Computed values

| Compound | Symmetry | Case | Method | Remark | Result | experiment |
|---|---|---|---|---|---|---|
| hexagonal calcium silver antimonide CaAgSb | #186 | T = 300 K | r2SCAN+rVV10 | - | a-axis lattice thermal conductivity of a single 100 nm grain 0.92 W m-1 K-1; lattice thermal conductivity along the b axis within a single 100 nm grain 0.92 W m-1 K-1; lattice thermal conductivity along the c axis within a single 100 nm grain 1.3 W m-1 K-1 | - |
| tetragonal rubidium silver bismuth chloride (Rb2AgBiCl6) | #87 | - | r2SCAN+D3(BJ)-ATM | - | calculated smallest direct gap 3.261 eV | - |
| tetragonal niobium gallium boride Nb4GaB | #124 | - | r2SCAN meta-GGA | - | absorption cross section per unit volume of a small sphere in water from 400 to 700 nm 11 μm²/μm³; absorption cross section per unit volume of a small sphere in water from 700 to 1350 nm 3.5 μm²/μm³ | - |
| monoclinic magnesium zinc oxide MgZn2O3 | #9 | - | r2SCAN meta-GGA | - | Fröhlich binding energy for holes 236 meV; Fröhlich binding energy for electrons 72 meV | - |
| rhombohedral intermetallic Mg4Pd2Ag | #166 | - | r2SCAN meta-GGA | - | Vzz(Pd) 0.52 ×10²¹ V/m²; EFG asymmetry (Pd) 0.00; magnitude of e²qQ/h at the Pd site 8.31 MHz; highest Pd NQR frequency 2.49 MHz; Vzz(Ag) 1.04 ×10²¹ V/m²; EFG asymmetry (Ag) 0.00 | - |
| KLi6TaO6 | R-3m | at 600 K | r2SCAN meta-GGA | - | cutoff frequency for 50% of the phonon heat transport in 100 nm grains 87 cm-1; cutoff frequency for 90% of the phonon heat transport in 100 nm grains 396 cm-1 | - |
| tetragonal intermetallic Fe2CoPt | #139 | - | DFT (PBEsol) | - | magnetic moment 1.8 μB/atom | - |
| cadmium bromide/zirconium trisulfide heterobilayer | - | - | r2SCAN+rVV10 with HSE06 band edges | - | conduction-band edge of CdBr2 above that of ZrS3 1.08 eV | - |
| Mo0.733V0.267B | Cmcm | random alloy | r2SCAN meta-GGA | - | cell volume per atom 10 Å³/atom | - |
| triclinic Ba2Mn2TiSi2O9(PO4) | #2 | - | r2SCAN+U | - | 300 K effective density of valence-band states NV 3.7e+20 cm⁻³; energy offset ΔE to the next same-spin valence band 0.01 eV; separation of the valence-band edges of the two spin channels 0.00 eV | - |
| orthorhombic SbP5O14 | #62 | - | r2SCAN meta-GGA | - | Vzz(Sb) 5.10 ×10²¹ V/m²; EFG asymmetry (Sb) 0.29; magnitude of e²qQ/h at the Sb site 67.0 MHz; highest Sb NQR frequency 19.8 MHz | - |
| cubic copper nitride (Cu3N) | #221 | based on the r2SCAN crystal structure | CAM-B3LYP | - | calculated smallest direct gap 4.26 eV | Cu3N (cubic anti-ReO3, Pm-3m): smallest direct gap 1.68 eV (film, 300 K, FTIR transmission and reflection) |
| tetragonal intermetallic Ca2Pt4CuAl3 | #115 | - | r2SCAN meta-GGA | - | ΔEf -1.0 eV/atom | - |
| monoclinic sodium lead telluride Na2Pb3Te4 | #12 | - | HSE06 hybrid DFT | - | calculated smallest direct gap 1.88 eV; calculated band gap including spin-orbit coupling 1.11 eV; calculated SOC-corrected minimum direct gap 1.15 eV | - |
| magnesium oxide (MgO) | - | V_Mg-mediated In_Mg diffusion, q=-1 | r2SCAN meta-GGA | this method missed its lab check | migration barrier in all three dimensions 2.27 eV | - |
| monoclinic intermetallic Ca5Ag4 | #12 | - | r2SCAN meta-GGA | - | elastic constant C44 20.6 GPa; elastic constant C55 19.2 GPa; elastic constant C66 16.3 GPa; elastic constant C15 -3.7 GPa; elastic constant C25 1.9 GPa; elastic constant C35 -7.7 GPa | - |